Measured properties

## Co (hcp, P63/mmc, 2 atoms per cell, 298 K, average of several determinations)
Experimental results
volume of the conventional unit cell: 22 Å³

## Ce2N2O (hexagonal, P-3m1, 5 atoms per cell)
Experimental results
volume of the conventional unit cell: 79 Å³

## CsSbS2 (P21/c, Z = 4, diffraction)
Experimental results
volume of the conventional unit cell: 522 Å³

## CsSeCN (Pnma, 16 atoms per cell, single crystal, single-crystal X-ray diffraction)
Experimental results
volume of the conventional unit cell: 436 Å³